Simulation summary

formula, space group, case, measured, method, remark, result
Rh2Gd, "Fd-3m, No. 227", -, -, DFT-r2SCAN, -, average Bader volume per Gd atom 16.4 Å^3; average Bader volume per Rh atom 18.4 Å^3
BiCdSb, "P1, No. 1", -, -, r2SCAN+rVV10, "metallic, and in good metals electrons carry most of the heat", B/G ratio 3.65; P-wave velocity V_P 2.97 km/s; shear wave velocity 1.33 km/s; average elastic wave velocity v_m 1.50 km/s; T_D 147 K; theoretical minimum κ_L 0.34 W/(m K)
germanium difluoride, "P212121, No. 19", -, -, r2SCAN+rVV10, -, magnetic moment per atom 0.00 μB/atom
SnCd5Se5Te, P3m1, -, -, PET-OMat-S (machine-learned potential), without LO-TO splitting, highest-frequency Γ mode without LO–TO splitting 150 cm⁻¹
Ag5BrCl5, "C2/m, No. 12", -, -, DFT-r2SCAN, -, V_zz(Br) -16.7 ×10²¹ V/m²; electric field gradient asymmetry η at the bromine nucleus 0.05; magnitude of e²qQ/h at the Br site 124 MHz; highest Br NQR frequency 62.2 MHz
RbNdS2, R-3m, at 300 K, -, r2SCAN+rVV10, -, upper cut-off frequency enclosing 50% of the integrated spectral thermal conductivity κ(ω) 53 cm⁻¹; upper cut-off frequency enclosing 90% of the integrated spectral thermal conductivity κ(ω) 107 cm⁻¹
TeSe, "P1, No. 1", "chlorine-for-selenium substitution (ClSe), Wyck. 1a, frac. coords. 0.5 0.23 0.68, most defect-favoring growth limit", -, r2SCAN+rVV10 with HSE06 band edges, further charges may be stable, defect formation energy E^f for a mid-gap Fermi level 0.91 eV
MgGa2SnAs4, I-42m, Cr on Sn's site, -, r2SCAN+rVV10 with HSE06 band edges, further charges may be stable, acceptor ionization energy (0/1−) 0.52 eV; (0/1−) level's depth below the conduction band minimum 0.64 eV
C8H12O5, "P-1, No. 2", -, -, r2SCAN+rVV10, -, volume 8.4 Å³ per atom
Ga2Se2S, "Imm2, No. 44", temperature: 300 K, -, r2SCAN+rVV10, -, upper cut-off frequency enclosing 50% of the integrated spectral thermal conductivity κ(ω) 52 cm⁻¹; upper cut-off frequency enclosing 90% of the integrated spectral thermal conductivity κ(ω) 97 cm⁻¹
zinc tantalate, "C2, No. 5", +2.4% (001) biaxial strain, -, DFT-r2SCAN, -, cell length a 10.19 angstrom; lattice constant b 3.942 angstrom; c-axis length 6.212 angstrom; density ρ 7.551 g/cc; avg. NN distance r_NN 1.894 angstrom; shortest center-to-vertex distance in the O coordination polyhedron 1.802 angstrom
HgLi2SiTe4, "I-42m, No. 121", "temperature: 300, mass of: Hg, mass: 65.4", -, "Boltzmann equation in r2SCAN, with Hg's mass set to 65.4", -, "share of κ_lat due to interband phonon tunnelling at 300 K (r2SCAN, Boltzmann equation, mass substitution on one element) 3.84 %; four-phonon contribution to the total scattering rate of heat-carrying phonons at 300 K with one element's mass modified (BTE, r2SCAN) 21.4 %; mean free path above which phonons carry half of the heat at 300 K (Boltzmann transport equation, r²SCAN, altered mass for one element) 37.8 nm; BTE-calculated LTC along the a axis at 300 K using r2SCAN with one element assigned a different mass 2.71 W/(m K); b-direction κ_ph at 300 K from the Peierls–Boltzmann equation at the r²SCAN level, with one element assigned a different atomic mass 2.71 W/(m K); c-axis lattice thermal conductivity at 300 K from the Boltzmann transport equation in r2SCAN with the atomic mass of one element altered 1.77 W/(m K)"
Ge2Se3, "Pnma, No. 62", -, -, r2SCAN+rVV10, -, volume 23.7 Å³ per atom
MgSn2O2(PO4)2, Fdd2, -, -, DFT-HSE06, -, calculated bandgap energy 4.78 eV
MnP-type vanadium monosulfide, -, -1% (001) biaxial strain, unstrained VS (Pnma): volume = 14.11 Å³/atom (diffraction), DFT-PBEsol, -, volume 12.8 Å³ per atom
rubidium hypophosphite, "Pnma, No. 62", "fluorine-for-oxygen substitution (FO), chemical potentials set by the host's decomposition products", -, r2SCAN with HSE06 band edges, -, defect formation energy E^f for a mid-gap Fermi level 1.41 eV